Computed values

Mn6CoNi (#187), 2:2 superlattice
functional: PBEsol+DMFT
coefficient of the T-linear term in the electronic heat capacity: 41.736 mJ/(mol K²)

FrNi(CO3)2 (#148)
functional: r2SCAN+U
formation energy relative to the convex hull: 48 meV/atom
total DOS at the Fermi energy: 0.20 per eV per atom
γ_bare: 4.7 mJ/(mol K²)
density: 4.64 g cm⁻³
formation enthalpy with spin-orbit coupling: -1.496 eV atom⁻¹

Fe6GaB2 (#71)
functional: r2SCAN, harmonic
r2SCAN first phonon gap ω_top/ω_bottom (no gap = 1): 1.23
zero-point energy (r2SCAN): 51.2 meV/atom
phonon entropy at 298 K calculated with r2SCAN: 213.3 J/(mol K)

CaAg2Te2 (P-3m1)
functional: r²SCAN
softest optical mode frequency at q = 0 (negative if unstable): 44.17 cm^-1
direction-averaged CLTE at room temperature: 20.24 ppm/K
linear thermal expansion coefficient perpendicular to the c axis at room temperature: 28.84 ppm/K
Grüneisen parameter at room temperature: 1.923
heat capacity at constant pressure (300 K): 126.45 J/(mol K)
S(298.15 K): 242.05 J/(mol K)

CaMg2MnSe4 (I4/mmm)
functional: r²SCAN
heat capacity at 50 K and constant volume: 68.0 J/(mol K)
heat capacity at 100 K and constant volume: 138.4 J/(mol K)
heat capacity at 200 K and constant volume: 180.0 J/(mol K)
heat capacity at 298 K and constant volume: 190.4 J/(mol K)
heat capacity at 600 K and constant volume: 196.8 J/(mol K)
heat capacity at 1000 K and constant volume: 198.4 J/(mol K)

Co4Ni4Ir (#12)
functional: r²SCAN
formation energy relative to the convex hull: 26 meV/atom
cohesive energy: 4.96 eV atom⁻¹
total DOS at the Fermi energy: 0.94 per eV per atom
γ_bare: 19.89 mJ/(mol K²)
density: 10.99 g cm⁻³
formation enthalpy with spin-orbit coupling: 0.002 eV atom⁻¹

GdZn3N16H32SeCl7 (#6)
functional: a learned potential, harmonic, on a structure that the potential relaxed and DFT didn't
edge ratio ν_high/ν_low of the lowest-lying vibrational band gap predicted by an ML potential (1 for a gapless spectrum): 1.02
zero-point energy from a machine-learned potential: 216.9 meV/atom
vibrational entropy at 298 K from a machine-learning potential: 840 J/(mol K)

Cu2SnSe2S (#36)
functional: r²SCAN
heat capacity at 50 K and constant volume: 54.0 J/(mol K)
heat capacity at 100 K and constant volume: 100.8 J/(mol K)
heat capacity at 200 K and constant volume: 133.2 J/(mol K)
heat capacity at 298 K and constant volume: 141.6 J/(mol K)
heat capacity at 600 K and constant volume: 147.6 J/(mol K)
heat capacity at 1000 K and constant volume: 148.8 J/(mol K)

K4CuAgAs2 (#12)
functional: r2SCAN+rVV10
entropy of lattice vibrations at 50 K: 55.2 J/(mol K)
entropy of lattice vibrations at 100 K: 144.8 J/(mol K)
entropy of lattice vibrations at 200 K: 265.6 J/(mol K)
entropy of lattice vibrations at 298 K: 342.4 J/(mol K)
entropy of lattice vibrations at 600 K: 479.2 J/(mol K)
entropy of lattice vibrations at 1000 K: 580.8 J/(mol K)

NiGe2 (#139)
functional: PBEsol+DMFT
coefficient of the T-linear term in the electronic heat capacity: 4.569 mJ/(mol K²)

Ni2Pt (#1)
functional: r²SCAN
formation energy relative to the convex hull: 20 meV/atom
cohesive energy: 5.08 eV atom⁻¹
total DOS at the Fermi energy: 0.86 per eV per atom
γ_bare: 6.09 mJ/(mol K²)
density: 13.95 g cm⁻³
formation enthalpy with spin-orbit coupling: -0.079 eV atom⁻¹

La3NiPt3 (#44)
functional: r²SCAN
formation energy relative to the convex hull: 66 meV/atom
cohesive energy: 5.81 eV atom⁻¹
total DOS at the Fermi energy: 0.74 per eV per atom
γ_bare: 12.25 mJ/(mol K²)
density: 10.68 g cm⁻³
formation enthalpy with spin-orbit coupling: -1.003 eV atom⁻¹

Na3VF6 (P21/c)
functional: r2SCAN+U
entropy of lattice vibrations at 50 K: 19 J/(mol K)
entropy of lattice vibrations at 100 K: 71 J/(mol K)
entropy of lattice vibrations at 200 K: 176 J/(mol K)
entropy of lattice vibrations at 298 K: 257 J/(mol K)
entropy of lattice vibrations at 600 K: 418 J/(mol K)
entropy of lattice vibrations at 1000 K: 542 J/(mol K)

CoCu (#166), (10-11) face, 4.3 Å thick
functional: PBEsol+DMFT
coefficient of the T-linear term in the electronic heat capacity: 37.12 mJ/(mol K²)

CaRu2B6 (#71)
functional: r²SCAN
formation energy relative to the convex hull: 100 meV/atom
cohesive energy: 6.11 eV atom⁻¹
total DOS at the Fermi energy: 0.38 per eV per atom
γ_bare: 8.10 mJ/(mol K²)
density: 5.72 g cm⁻³

a-(Ga2O3)0.148(La2O3)0.142(TeO2)0.71
functional: r2SCAN+rVV10
remark: a learned potential made the glass
vibrational entropy S_vib at room temperature: 2.89 k_B per atom
zero-point energy per atom: 61.4 meV/atom

Ti4O3N (#221)
functional: r2SCAN+DMFT at 600 K
proportion of states on the magnetic ions at the poorer edge of the DMFT band gap, defined as 0 if the gap is absent or set by a broad band: 0.00 %
electronic heat capacity coefficient by DMFT: 16 mJ/(mol K²)

V3Fe4Al (#47)
functional: r²SCAN
formation energy relative to the convex hull: 93 meV/atom
cohesive energy: 4.64 eV atom⁻¹
total DOS at the Fermi energy: 0.95 per eV per atom
γ_bare: 17.84 mJ/(mol K²)
density: 6.68 g cm⁻³

YRhGa (#62)
functional: r²SCAN
formation energy relative to the convex hull: 0.0 meV/atom
cohesive energy: 5.08 eV atom⁻¹
total DOS at the Fermi energy: 0.66 per eV per atom
γ_bare: 4.68 mJ/(mol K²)
density: 7.63 g cm⁻³

Y3MoN5 (Pnma)
functional: PET-MAD, harmonic, at constant volume, on a structure that the potential relaxed and DFT didn't
lattice specific heat C_v at 298 K (harmonic phonons, ML potential): 174.6 J/(mol K)

La3MnGaSe7 (#173)
functional: r2SCAN+rVV10
entropy of lattice vibrations at 50 K: 65 J/(mol K)
entropy of lattice vibrations at 100 K: 185 J/(mol K)
entropy of lattice vibrations at 200 K: 359 J/(mol K)
entropy of lattice vibrations at 298 K: 472 J/(mol K)
entropy of lattice vibrations at 600 K: 677 J/(mol K)
entropy of lattice vibrations at 1000 K: 829 J/(mol K)

LaZn3 (#166)
functional: r²SCAN
formation energy relative to the convex hull: 51 meV/atom
cohesive energy: 2.42 eV atom⁻¹
total DOS at the Fermi energy: 0.54 per eV per atom
γ_bare: 5.12 mJ/(mol K²)
density: 7.16 g cm⁻³

YIrGa (#62)
functional: r²SCAN
formation energy relative to the convex hull: 0.0 meV/atom
cohesive energy: 5.64 eV atom⁻¹
total DOS at the Fermi energy: 0.54 per eV per atom
γ_bare: 3.84 mJ/(mol K²)
density: 10.25 g cm⁻³
formation enthalpy with spin-orbit coupling: -0.931 eV atom⁻¹

Hf2Co2Ag (P4/mbm)
functional: PBEsol+DMFT
coefficient of the T-linear term in the electronic heat capacity: 10.460 mJ/(mol K²)

CaY2ScCo (P4/mmm)
functional: r²SCAN
formation energy relative to the convex hull: 147 meV/atom
cohesive energy: 3.79 eV atom⁻¹
total DOS at the Fermi energy: 0.99 per eV per atom
γ_bare: 11.65 mJ/(mol K²)
density: 3.74 g cm⁻³

Ni3RhIr (P-1)
functional: r²SCAN
formation energy relative to the convex hull: 32 meV/atom
cohesive energy: 5.28 eV atom⁻¹
total DOS at the Fermi energy: 1.00 per eV per atom
γ_bare: 11.80 mJ/(mol K²)
density: 12.88 g cm⁻³
formation enthalpy with spin-orbit coupling: 0.014 eV atom⁻¹

AlVMoO7 (#62)
functional: r²SCAN
entropy of lattice vibrations at 50 K: 12 J/(mol K)
entropy of lattice vibrations at 100 K: 43 J/(mol K)
entropy of lattice vibrations at 200 K: 113 J/(mol K)
entropy of lattice vibrations at 298 K: 175 J/(mol K)
entropy of lattice vibrations at 600 K: 315 J/(mol K)
entropy of lattice vibrations at 1000 K: 433 J/(mol K)

Nb2B3 (#63)
functional: PBEsol+DMFT
coefficient of the T-linear term in the electronic heat capacity: 3.505 mJ/(mol K²)

VPd2Cu (#139)
functional: PBEsol+DMFT
coefficient of the T-linear term in the electronic heat capacity: 22.836 mJ/(mol K²)

antifluorite Mg2Ge
functional: PBEsol
softest optical mode frequency at q = 0 (negative if unstable): 217.2 cm^-1
direction-averaged CLTE at room temperature: 15.39 ppm/K
Grüneisen parameter at room temperature: 1.374
heat capacity at constant pressure (300 K): 70.65 J/(mol K)
S(298.15 K): 88.83 J/(mol K)
lab value: linear thermal expansion coefficient = 15 10⁻⁶/K (300 K), Grüneisen parameter = 1.46 (polycrystal, 295 K, macroscopic value from thermal expansion and calorimetry), heat capacity = 16.62 cal/(mol K) (298 K), standard entropy = 86.7 J/(mol K) (298 K)

Y3NbRu4 (P4/mmm)
functional: r²SCAN
formation energy relative to the convex hull: 31 meV/atom
cohesive energy: 5.83 eV atom⁻¹
total DOS at the Fermi energy: 0.36 per eV per atom
γ_bare: 6.80 mJ/(mol K²)
density: 8.56 g cm⁻³

NbSe2Br2 (C2/m)
functional: r2SCAN+rVV10
entropy of lattice vibrations at 50 K: 24.5 J/(mol K)
entropy of lattice vibrations at 100 K: 67.5 J/(mol K)
entropy of lattice vibrations at 200 K: 135.5 J/(mol K)
entropy of lattice vibrations at 298 K: 181.0 J/(mol K)
entropy of lattice vibrations at 600 K: 265.0 J/(mol K)
entropy of lattice vibrations at 1000 K: 328.5 J/(mol K)